Computed values

* Rb2CuHgCl6 [I4/mmm, tetragonal]: r²SCAN+U+rVV10 nearest neighbours (Cu–Cl) 2.29 Å, nearest neighbours (Hg–Cl) 2.39 Å, nearest neighbours (Rb–Cl) 3.61 Å
* perovskite MnVO3: r²SCAN+U bulk modulus 198 GPa
* Ti6Ni5Pt [P-1, triclinic]: r2SCAN electrons per atom (filled shells, Ti 3d) 2.9, band centre from the Fermi level (filled shells, Ti 3d) -2.14 eV, electrons per atom (filled shells, Ni 3d) 8.8, band centre from the Fermi level (filled shells, Ni 3d) -2.39 eV, electrons per atom (filled shells, Pt 5d) 8.9, band centre from the Fermi level (filled shells, Pt 5d) -4.57 eV
* La2Mg3Sn4 [Cmce, orthorhombic]: r2SCAN interband ε2 (3 eV) 15, interband ε2 (5 eV) 6.5
* 1L-SnSe2 on a Cu(100) electrode: r²SCAN+rVV10 (remark: the sheet didn't stay whole) unrelaxed work of separation 2.117 J/m², spacing 1.96 Å, work function of the contact 4.650 eV, change of vacuum level on adding the sheet 0.438 eV
* magnesium fluorotitanate [P-31c, trigonal], under uniaxial strain of +1.5% in the [0001] direction: PET-MAD-S 1.6 (machine-learned potential) volume 12.2 Å³/atom
* Ag2HgSnTe2S2 [C2, monoclinic]: HSE06 calculated band gap 0.58 eV
* AuCu2Sn4(0001) surface [R-3m, rhombohedral], 8.9 Å thin film: optB88-vdW density of states within about 0.2 eV of the Fermi level 0.428 states/eV per atom
* ErW(CN)8·4H2O [P4/nmm, tetragonal]: r²SCAN+rVV10 nearest neighbours (O–H) 0.98 Å, nearest neighbours (C–N) 1.16 Å, nearest neighbours (W–C) 2.14 Å, nearest neighbours (Er–O) 2.33 Å
* Ni(NO3)2·6H2O [P-1, triclinic]: r²SCAN+U+rVV10 field gradient Vzz (Ni) 1.63 ×10²¹ V/m², field gradient's asymmetry (Ni) 0.26, quadrupole coupling size (Ni) 6.40 MHz, highest NQR line (Ni) 3.24 MHz
* Hg(CF3SO3)2·2H2O [P-1]: r²SCAN+rVV10 volume 11.7 Å³/atom; vs experiment: volume 13.02 Å³/atom (295 K, diffraction)
* ScTi4N5(105) surface [Immm, orthorhombic]: r2SCAN surface energy 1.46 J/m2
* I4/mcm W2B(001) on R-3 La4Ti3O12(10-14): r²SCAN+rVV10 with HSE06 band edges (remark: this method failed a lab check: a barrier's change between two metals on one substrate) electron barrier 1.00 eV, hole barrier 3.50 eV
* InCrO2 [C2/m, monoclinic]: WC density of states within about 0.4 eV of the Fermi level 0.213 states/eV per atom, largest spin moment on one atom 2.622 μB
* Ba3Ti2O7 [I4/mmm]: MGGAC calculated band gap 2.55 eV
* C9H12N6OS [P-1, triclinic]: HSE06 calculated band gap 4.26 eV
* Ba3Al3As5 [R-3c]: r²SCAN+rVV10 electron mass (in the ab plane) 4.9 m_e, electron mass (along c) 2.7 m_e
* Fe3Pu(BO3)4 [C2, monoclinic]: r²SCAN+U mean Bader charge (Fe) 2.02 e, mean Bader charge (Pu) 2.25 e, mean Bader charge (B) 2.42 e, mean Bader charge (O) -1.50 e
* SrMn2O(PO4)2 [C2, monoclinic]: r²SCAN+U (remark: without scattering by spins) lattice thermal conductivity along a at 300 K by the Boltzmann equation in r2SCAN+U 3.45 W/(m K), lattice thermal conductivity along b at 300 K by the Boltzmann equation in r2SCAN+U 2.21 W/(m K), lattice thermal conductivity along c at 300 K by the Boltzmann equation in r2SCAN+U 1.26 W/(m K), lattice thermal conductivity in its best direction at 300 K by the Boltzmann equation in r2SCAN+U 3.47 W/(m K), mean lattice thermal conductivity with one isotope of each element at 300 K by the Boltzmann equation in r2SCAN+U 2.29 W/(m K)
* half-Heusler HfIrAs: SCAN+rVV10 volume 18.2 Å³/atom
* PbSn2S3 [P-3m1, trigonal], uniaxially strained by -2.25% along [1-100], zero transverse strain: optPBE-vdW energy relative to the unstrained cell 4.016 meV/atom, uniaxial stress, positive in tension -2.143 GPa
* Pd2Sc2O7 [Fd-3m, cubic]: r2SCAN mean electron mass 1.00 m_e
* In4GaSb5 [R3m, rhombohedral]: r2SCAN (remark: doubtful: two programs disagree under PBEsol) lattice thermal conductivity along the c axis at 300 K 10.31 W/(m K)
* Cs2Mn3PuF12 [C2/m, monoclinic]: r²SCAN+U states at the Fermi level per eV per atom of its element (Mn 3d) 0.38, states at the Fermi level per eV per atom of its element (Pu 6d) 0.002, states at the Fermi level per eV per atom of its element (Pu 5f) 4.88, states at the Fermi level per eV per atom of its element (F 2p) 0.060